| Compound | Space group | Functional | Incompressibility [GPa] | experiment |
|---|---|---|---|---|
| LiGe3SbTe5 | R3m | r2SCAN meta-GGA | 32 | - |
| LaRh2Al9 | I41/amd | r2SCAN meta-GGA | 113 | - |
| HgCd3S3Te | P3m1 | MACE-MPA-0 (machine-learned potential) | 42 | - |
| LiPtTe2 | P-3m1 | r²SCAN+rVV10 | 47 | - |
| kagome-staircase nickel orthovanadate | - | HSE06 hybrid DFT | 141 | bulk modulus = 139 GPa (orthorhombic kagome staircase, 298 K, third-order Birch-Murnaghan fit, synchrotron X-ray diffraction) |
| stibnite (antimony(III) sulfide) | - | r²SCAN, Reuss's bound, as under hydrostatic pressure | 18 | bulk modulus = 26.9 GPa (pressure-volume equation of state) |
| LiLuSeTe | P3m1 | DFT (PBEsol) | 38 | - |
| TiPt9In2 | P4/mmm | r2SCAN meta-GGA | 229 | - |